Calculated properties

| formula | space group | system | theory | remark | result | measured |
|---|---|---|---|---|---|---|
| CsFeO₂ | #122 | - | r2SCAN+U | - | formation energy -1.78 eV/atom | - |
| CuMn₂F₆ | #14 | - | DFT (r2SCAN) | - | largest atomic moment 4.08 μB; magnetisation 0.00 T; lead of parallel spins over the best other order -2.1 meV per magnetic atom | - |
| 1T-lithium titanium disulfide | #164 | - | DFT (r2SCAN) | - | density 3.06 g/cm³; energy above competing phases -36 meV/atom; cohesive energy 4.68 eV/atom | - |
| Mn₃FeSi₄ | #146 | uniaxially strained by +2% along [0001] | DFT (PBE) | - | density of states within about 0.2 eV of the Fermi level 0.731 states/eV per atom; spin polarisation near the Fermi level -52.63 %; largest spin moment on one atom 0.895 μB; energy relative to the unstrained cell 4.646 meV/atom; uniaxial stress, positive in tension 6.517 GPa | - |
| Ca₂NpN₂ | #194 | - | DFT (r2SCAN) | - | volume 19.8 Å³/atom | - |
| InAlNSb | #160 | - | vdW-DF2 | doubtful | mean Fermi velocity 3.833 10⁵ m/s | - |
| Nd₃AgSiSe₇ | #173 | - | r2SCAN+rVV10 | 4f levels left out | calculated band gap 1.70 eV | - |
| osbornite (titanium nitride) | - | at a pressure of 4.5 GPa | PET-MAD-S 1.6 (machine-learned potential) | - | volume 9.4 Å³/atom | TiN (Fm-3m) at ambient pressure: volume = 9.51 Å³/atom (diffraction) |
| Sr₂FeO₄ | #64 | double counting: following, kelvin: 600 | PBEsol+DMFT at 600 K | - | magnetic ions' share of the states at the poorer edge of the gap by DMFT, taken as 0 if there is no gap or a wide band sets it 0.0 % | - |
| Pt₂Ga₃ | #164 | - | PBE+SOC | - | density of states within about 0.2 eV of the Fermi level 0.217 states/eV per atom | - |
| KMoO2N | Cm | - | DFT (r2SCAN) | - | density 4.09 g/cm³; cohesive energy 5.01 eV/atom | - |
| Ge₇C | #215 | in the Si₇C lattice | DFT-LDA | - | density of states within about 0.2 eV of the Fermi level 0.066 states/eV per atom | - |
| KSbSe₂S | #4 | - | r2SCAN+rVV10 | - | calculated band gap 1.29 eV | - |
| potassium tribromide (KBr₃) | #205 | - | r2SCAN+rVV10 | - | volume 33.3 Å³/atom | - |
| Ca₂V₃O₅ | #77 | - | DFT (PBEsol) | - | density 4.84 g/cm³ | - |
| Bi2Se3 | Pnma | -4.5% biaxial strain in the (010) plane, other dimensions held | DFT-LDA | - | calculated smallest direct gap 0.673 eV | unstrained Bi2Se3 (tetradymite, R-3m): band gap = 0.27 eV (298 K) |
| ZrTa₄H₅ | #119 | element: H | a learned potential, harmonic, on a structure that the potential relaxed and DFT didn't | - | lowest optical phonon at Γ (negative if imaginary) by a learned potential 84 cm⁻¹; highest phonon at Γ without the LO shift by a learned potential 1479 cm⁻¹; lowest phonon among the waves that double the cell (negative if imaginary) by a learned potential 39 cm⁻¹; most imaginary phonon (negative, or 0 if there is none) by a learned potential 0 cm⁻¹; top of the phonon spectrum by a learned potential 1533 cm⁻¹; mean phonon frequency by a learned potential 712 cm⁻¹ | - |
| USbTe | #129 | - | DFT (r2SCAN) | - | density 9.19 g/cm³; energy above competing phases -121 meV/atom; cohesive energy 4.38 eV/atom; states at Fermi level 0.60 per eV per atom | - |
| Lu₅YCu₄ | #123 | pair: Lu Y | PET-OMATPES, in a cluster expansion on structures that the potential relaxed and DFT didn't | - | disordering temperature by a learned potential's cluster expansion 400 K; temperature of full disorder by a learned potential's cluster expansion 2160 K; share of antisites at 1000 K by a learned potential's cluster expansion 63.8 %; ordering energy by a learned potential's cluster expansion 10 meV per atom | - |
| MgFe₂Ge₂ | #139 | - | DFT (PBE) | - | density 6.01 g/cm³; energy above competing phases 128 meV/atom; cohesive energy 3.81 eV/atom; states at Fermi level 0.58 per eV per atom | - |
| RuAl₆ | #148 | - | DFT (PBEsol) | - | phonon-limited resistivity at 300 K 19.6 μΩ cm | - |
| GeSi₃ | #156 | -1.5% axial strain along [0001] at fixed cross-section | DFT (PBEsol) | doubtful: the gap is so narrow that the bands may be inverted | hole mass (harmonic mean over directions) 0.206 m_e | - |
| Sn₃GeS₈ | #10 | atomically thin sheet, 1-layer | r2SCAN+D3(BJ) | - | cleavage energy 0.29 J/m2 | - |
| L12 Ni₃Ge | - | at a pressure of 8 GPa | DFT (r2SCAN) | doubtful | density of states within about 0.2 eV of the Fermi level 0.468 states/eV per atom | - |